Computed values

Na₃La₂NdTe₆ (#12) | r2SCAN+rVV10 | Nd–Te nearest-neighbor distance 3.18 Å | La–Te nearest-neighbor distance 3.22 Å | Na–Te nearest-neighbor distance 3.24 Å
Ba₂Ti₆O₁₃ (#12) | HSE06 | optical permittivity ε_opt 6.14 | refraction index 2.48 | birefringence 0.572 | sub-bandgap reflectance 0.180 | electronic contribution to the polarizability 40.7 Å³ per formula unit
MnAu₄Mg₃ (#139), +2.25% biaxial strain in the (001) plane | MS-PBEl | DOS within ~0.2 eV of E_F 0.332 states/eV per atom | spin polarisation near the Fermi level -17.12 % | max. atomic spin moment m_s 4.128 μB
DyErAg₂Te₄ (#35) | r2SCAN+rVV10 | c-axis hole mass m_h,c 0.36 m₀ | hole effective mass along the b axis 0.48 m₀ | hole mass along the a-axis 0.49 m₀
GaUI₆ (#12) | r2SCAN+rVV10 | average partial charge on gallium by Bader partitioning 0.70 e | average partial charge on uranium by Bader partitioning 1.94 e | average partial charge on iodine by Bader partitioning -0.44 e
hcp silver | optB88-vdW | theoretical band gap 0.00 eV [observed: Ag (Fm-3m): band gap 0 eV (a metal, no gap)]
bismuth oxyselenide (#139), +0.5% uniaxial strain along [001] | PBEsol | minimum optical phonon frequency ω_min at the Γ point (imaginary modes negative) 53.91 cm^-1 | directionally averaged lattice thermal conductivity κ_L at 300 K 2.696 W/m-K | κ_ph ∥ c at 300 K 1.422 W/m-K | isotopically pure lattice thermal conductivity κ_pure at 300 K, averaged over x, y and z 2.714 W/m-K [observed: unstrained Bi2O2Se (I4/mmm): thermal conductivity 1 W/(m K) (polycrystal, 295 K, measured total); unstrained Bi2O2Se (I4/mmm): thermal conductivity 0.92 W/(m K) (single crystal, along c, 300 K, frequency-domain thermoreflectance)]
Ga₈GeO₁₄ (#26) | an independent-particle absorption spectrum (r2SCAN, shifted to HSE06's gap) | theoretical blueshift of the optical absorption onset from the electronic band gap 0.49 eV | refractive-index anisotropy at 589 nm 0.022 | n(589 nm) 1.78